Calculated properties

Formula; Theory; est. first 4f-to-5d transition energy of Ce(III) in absorption [eV]
pyrochlore Hf2Gd2O7; PBEsol ΔSCF, scaled to measurement; 3.54